DFT results

Task: estimate the r²SCAN result for Nb₅Si₂ (space group #2).
Answer: volume 17 A^3/atom

Task: estimate the r²SCAN result for Ta₂NbN₃ (space group #190).
Answer: volume 11 A^3/atom

Task: estimate the r2SCAN+rVV10 result for Cs₃PaPu₂Te₆ (space group #12).
Answer: volume 41 A^3/atom

Q: What does r²SCAN give for Sr2MgGa3Al4 (space group P-4m2)?
A: The volume is 22 A^3/atom.

Task: estimate the MS0 result for La₂CP₃ (space group #44).
Answer: volume 21 A^3/atom

Q: What does GGA-PBEsol give for Pt₅NiAs (space group #123)?
A: The volume is 15 A^3/atom.

Task: estimate the r²SCAN result for LaAgO₃ (space group #167).
Answer: volume 13 A^3/atom

Task: estimate the r²SCAN result for TiS₂ (space group #14).
Answer: volume 18 A^3/atom
Experiment gives TiS2 (C2/m) a volume of 39.12 Å³/atom (diffraction).

Task: estimate the MACE-MPA-0 (machine-learned potential) result for YLuTa₂N₄ (space group #164) (1/1 superlattice).
Answer: volume 12 A^3/atom

Q: What does PET-OMat-S (machine-learned potential) give for Pd₂SnSb (space group #38)?
A: The volume is 20 A^3/atom.

Q: What does r²SCAN give for Sc3Ru2Ge3 (space group Cmcm)?
A: The volume is 18 A^3/atom.

Q: What does r²SCAN give for CaRh3ZnSi (space group P-6m2)?
A: The volume is 17 A^3/atom.

Q: What does r²SCAN give for CrPd₂Pt₈ (space group #12)?
A: The volume is 15 A^3/atom.

Task: estimate the HSE result for SrLiAs (space group #194).
Answer: volume 24 A^3/atom
Experiment gives SrLiAs (Pnma) a volume of 23.13 Å³/atom (295 K, diffraction).

Task: estimate the r²SCAN result for V₃Si₂ (space group #127).
Answer: volume 13 A^3/atom

Task: estimate the r²SCAN result for Zr₅B₄ (space group #62).
Answer: volume 15 A^3/atom